DFT results

Q: What does r2SCAN give for the (211) surface plane of Bi2Pd3S2 (I213) (terminated by Pd over S, Bi and Pd)?
A: The work function is 4.62 eV.

Task: estimate the r2SCAN result for the (001) surface of Sr11Mg2Si10 (C2/m) (ending in half a plane of Sr over Sr and Si).
Answer: work function 2.16 eV

Task: estimate the r2SCAN result for the (112) surface plane of AlDyPt (Pnma).
Answer: work function 3.86 eV

Task: estimate the r2SCAN result for the (0001) surface plane of CuPbYb (P63/mmc) (terminated by half a plane of Yb over CuPb).
Answer: work function 2.66 eV

Q: What does r2SCAN give for the (111) surface plane of Mn3Pt5 (Cmmm)?
A: The work function is 4.60 eV.

Task: estimate the r2SCAN result for the (210) surface plane of half-Heusler GaLiSn.
Answer: work function 4.03 eV

Task: estimate the r2SCAN result for the (113) surface plane of AlNi4Pd5Ti2 (P4/mmm) (non-spin-polarized).
Answer: work function 4.86 eV

Q: What does r2SCAN give for the (001) surface of La2PdGa10 (I4/mmm) (ending in half a plane of La over Ga)?
A: The work function is 3.17 eV.

Q: What does r2SCAN give for the (101) surface plane of La2P3Pd4 (I-4m2) (terminated by half a plane of La over Pd)?
A: The work function is 2.87 eV.

Task: estimate the r2SCAN result for the (001) surface plane of CoMn2Sn (Imm2) (terminated by MnSn over Co).
Answer: work function 4.34 eV

Q: What does r2SCAN give for the (0001) surface plane of Fe3Ga2 (R-3m)?
A: The work function is 4.62 eV.

Q: What does PBEsol give for the (110) surface plane of Al5LaY4 (P4/mmm) (10.2 Å thick)?
A: The work function is 3.20 eV.

Task: estimate the PBEsol result for the (100) surface plane of CaGe2NiSi (I4mm) (6.3 Å thick).
Answer: work function 4.18 eV

Q: What does r2SCAN give for the (112) surface plane of MgPtSr (Pnma)?
A: The work function is 3.10 eV.

Q: What does r2SCAN give for the (001) surface plane of CuHf4Si4 (C2/m) (terminated by half a plane of Cu over HfSi)?
A: The work function is 4.14 eV.

Task: estimate the r2SCAN result for the (10-11) surface of HfZrAu2Ga2 (P-6m2) (ending in Ga over Hf).
Answer: work function 4.27 eV

Task: estimate the r2SCAN+SOC result for the (110) surface plane of Ag13In2 (P-1) (7.8 Å thick).
Answer: work function 4.17 eV

Q: What does r2SCAN give for the (201) surface plane of PZr3 (Pnma)?
A: The work function is 3.60 eV.

When the (111) surface of Pt3Ti (Pm-3m) is measured, the work function is 5.02 eV (single crystal, (111) face, ultraviolet photoelectron spectroscopy).
Q: What does r2SCAN give for the (111) surface plane of L12 Pt3Ti (Pm-3m) (terminated by Pt3Ti over Pt3Ti)?
A: The work function is 5.25 eV.

Task: estimate the r2SCAN result for the (101) surface plane of BeCdP4Sn2 (I-4) (terminated by half a plane of Cd over P).
Answer: work function 4.83 eV

Task: estimate the r2SCAN result for the (311) surface of VMo (Fd-3m).
Answer: work function 3.97 eV

Q: What does r2SCAN+rVV10 give for the (01-13) surface plane of Bi2Ca3Sc3Se4 (P-3m1)?
A: The work function is 2.92 eV.

Q: What does PBEsol give for the (11-23) surface plane of N4O2Zr9 (P-3c1)?
A: The work function is 3.65 eV.

Task: estimate the r2SCAN result for the (001) surface of Sr5AgGa2 (I4/mcm) (ending in 2 Sr over SrGa2).
Answer: work function 2.67 eV